BaBr₂·2H₂O in C2/c; r²SCAN; vib. entropy (50 K): 36.9 J/(mol K); vib. entropy (100 K): 89.1 J/(mol K); vib. entropy (200 K): 167.4 J/(mol K); vib. entropy (298 K): 222.3 J/(mol K); vib. entropy (600 K): 333.9 J/(mol K); vib. entropy (1000 K): 425.7 J/(mol K); vs observed: standard entropy 226 J/(mol K) for BaBr2(H2O)2 (298 K)
Ta3Nb in P4/mmm; r²SCAN; E_hull: 9 meV/atom; cohesive energy of the solid: 7.57 eV atom⁻¹; total DOS at the Fermi energy: 1.31 per eV per atom; unrenormalized Sommerfeld coefficient γ_0: 12.36 mJ/(mol K²); density ρ: 14.62 g/cm3; DFT+SOC formation energy: 0.000 eV atom⁻¹
Ni₂FeMo in I4/mmm; r²SCAN; E_hull: 149 meV/atom; cohesive energy of the solid: 4.84 eV atom⁻¹; total DOS at the Fermi energy: 0.69 per eV per atom; unrenormalized Sommerfeld coefficient γ_0: 6.52 mJ/(mol K²); density ρ: 9.34 g/cm3
Zn3BeO4 in Pmn21; r²SCAN; vib. entropy (50 K): 8.8 J/(mol K); vib. entropy (100 K): 36.0 J/(mol K); vib. entropy (200 K): 92.8 J/(mol K); vib. entropy (298 K): 144.0 J/(mol K); vib. entropy (600 K): 260.8 J/(mol K); vib. entropy (1000 K): 357.6 J/(mol K)
NbGe2 in Pnma; r²SCAN with the coupling to phonons; Sommerfeld coefficient γ (r2SCAN, SOC-corrected where applicable): 5.88 mJ/(mol K²); vs observed: NbGe2 (P6222): Sommerfeld coefficient 7.35 mJ/(mol K²) (by heat capacity, on a single crystal)
AlCuPdBa in R3m; r²SCAN; E_hull: 8 meV/atom; cohesive energy of the solid: 3.90 eV atom⁻¹; total DOS at the Fermi energy: 0.63 per eV per atom; unrenormalized Sommerfeld coefficient γ_0: 5.92 mJ/(mol K²); density ρ: 5.87 g/cm3
Y2O2Te in I4/mmm; r²SCAN; entropy at 298.15 K: 138.50 J/(mol K)
W₃V₈Ta in P3m1; r²SCAN; E_hull: 26 meV/atom; cohesive energy of the solid: 5.84 eV atom⁻¹; total DOS at the Fermi energy: 0.53 per eV per atom; unrenormalized Sommerfeld coefficient γ_0: 15.0 mJ/(mol K²); density ρ: 11.04 g/cm3; DFT+SOC formation energy: -0.062 eV atom⁻¹
SnAl₂Ba₃Ge in Imm2; r²SCAN; E_hull: 10 meV/atom; cohesive energy of the solid: 3.52 eV atom⁻¹; total DOS at the Fermi energy: 0.36 per eV per atom; unrenormalized Sommerfeld coefficient γ_0: 5.95 mJ/(mol K²); density ρ: 4.57 g/cm3; DFT+SOC formation energy: -0.605 eV atom⁻¹
GaMgAgTe₃ in Cm; r²SCAN+rVV10; vib. entropy (50 K): 52.2 J/(mol K); vib. entropy (100 K): 113.4 J/(mol K); vib. entropy (200 K): 199.8 J/(mol K); vib. entropy (298 K): 256.2 J/(mol K); vib. entropy (600 K): 358.2 J/(mol K); vib. entropy (1000 K): 434.4 J/(mol K)
HfTiFe4 in F-43m; r²SCAN; E_hull: 0.0 meV/atom; cohesive energy of the solid: 5.19 eV atom⁻¹; total DOS at the Fermi energy: 0.59 per eV per atom; unrenormalized Sommerfeld coefficient γ_0: 8.28 mJ/(mol K²); density ρ: 8.96 g/cm3; DFT+SOC formation energy: -0.243 eV atom⁻¹
RuSiO4 in Cmmm; PBEsol+DMFT; Sommerfeld coefficient: 27.858 mJ/(mol K²)
ordered Co₂VSi₁.₅Ge₀.₅ in Amm2; PBEsol+DMFT; Sommerfeld coefficient: 22.260 mJ/(mol K²)
Co₂TaZr₂ in Immm; r²SCAN; E_hull: 105 meV/atom; cohesive energy of the solid: 5.91 eV atom⁻¹; total DOS at the Fermi energy: 0.83 per eV per atom; unrenormalized Sommerfeld coefficient γ_0: 9.80 mJ/(mol K²); density ρ: 9.49 g/cm3; DFT+SOC formation energy: -0.159 eV atom⁻¹
alpha′-Ga₂S₃ in Cc; a learned potential, harmonic, at constant volume, without any electrons' part, on a structure that the potential relaxed and DFT didn't; lattice specific heat C_v at 298 K (harmonic phonons, ML potential): 109.5 J/(mol K); vs observed: heat capacity 112.6 J/(mol K) (monoclinic ordered metal-deficient zinc blende, powder, 298 K, Tian-Calvet and relaxation calorimetry)
Th₂PON in P3m1; r²SCAN; vib. entropy (50 K): 11.5 J/(mol K); vib. entropy (100 K): 39.0 J/(mol K); vib. entropy (200 K): 91.0 J/(mol K); vib. entropy (298 K): 131.5 J/(mol K); vib. entropy (600 K): 211.5 J/(mol K); vib. entropy (1000 K): 273.5 J/(mol K)